DFT results

Compound & Space group & Method & Result & measured \\
\hline
wolframite-type ReMnO₄ & #13 & r2SCAN & density ρ 7.57 g/cm³; formation energy with respect to competing phases 42 meV/atom; E_coh 5.52 eV/atom; total density of states (TDOS) at EF 0.32 per eV per atom & - \\
Ga₂RuLi & #225 & r2SCAN & heat of formation -0.35 eV/atom & - \\
Hf2Mo3Zn & R-3m & anisotropic Eliashberg theory in r2SCAN & superconducting transition temperature from anisotropic Eliashberg theory with the r2SCAN functional 8.2 K & - \\
NiSrN(101) surface & #131 & r2SCAN & γ_surf 1.09 J/m^2 & - \\
Tc₂CaSrO₆ & #26 & r2SCAN & density ρ 5.80 g/cm³; formation energy with respect to competing phases 12 meV/atom; E_coh 5.76 eV/atom & - \\
NaAg2AlF6 & R-3 & DD-r2SCANH with spin-orbit coupling & calculated bandgap 7.17 eV & - \\
BaMg2Sb2 & P-3m1 & GW (G0W0@PBE) & calculated bandgap 1.37 eV & - \\
SrCaTi2O6 & Pmn21 & G0W0@r2SCAN (with r2SCAN's spin-orbit coupling added) & calculated direct QP gap (G₀W₀+SOC) 4.10 eV; calculated Eg,dir − Eg (G0W0+SOC) 0.03 eV & - \\
PbPd(CO3)2 & P-1 & r2SCAN & density ρ 5.20 g/cm³; formation energy with respect to competing phases 59 meV/atom; E_coh 5.13 eV/atom & - \\
cesium lead bromide & #63 & HSEsol & heat of formation -1.33 eV/atom & - \\
SnPbCa & #160 & r2SCAN & average volume per atom 32.7 A^3/atom & - \\
ordered InSb₀.₅As₀.₅ & #115 & HSE06+D3 & magnetization M 0.00 Bohr magnetons per atom & - \\
strontium iodide & #62 & r2SCAN+rVV10 & lowest optic-mode frequency ω_opt,min 32 1/cm; phonon ω_max 154 1/cm & - \\
Bi₂PbMg₅ & #164 & r2SCAN & average volume per atom 28.1 A^3/atom & - \\
NiAs-type MgSe & P63/mmc & PBEsol & polycrystalline shear wave velocity 2.889 km/s; elastic Debye temperature θD 350.8 K & - \\
Ba4SbI5 & Cmmm & r2SCAN+rVV10 & average volume per atom 50.5 A^3/atom & - \\
thorium nitride chloride & #129 & HSE06 & calculated bandgap 3.54 eV & band gap 3.79 eV (UV-vis diffuse reflectance) \\
Pt₃Zr₅Hf & #69 & r2SCAN & calculated bandgap 0.00 eV & - \\
Mn3OsO6 & P1 & r2SCAN+U & density ρ 6.78 g/cm³ & - \\
cadmium chloride & #186 & r2SCAN+rVV10 & bulk modulus B0 23 GPa & - \\
rock-salt LaTe & Fm-3m & anisotropic Eliashberg theory in PBEsol & critical temperature within the anisotropic Migdal–Eliashberg formalism 0.2 K & superconducting temperature 1.48 K (NaCl type) \\
cesium pentazolate & #108 & HSE06 & heat of formation 0.05 eV/atom & - \\
Pt₂Y₃Ge₅ & #63 & r2SCAN & average volume per atom 20.3 A^3/atom & - \\
LiAuS & Fddd & r2SCAN+rVV10 & rigidity modulus 13 GPa; elastic modulus 35 GPa & - \\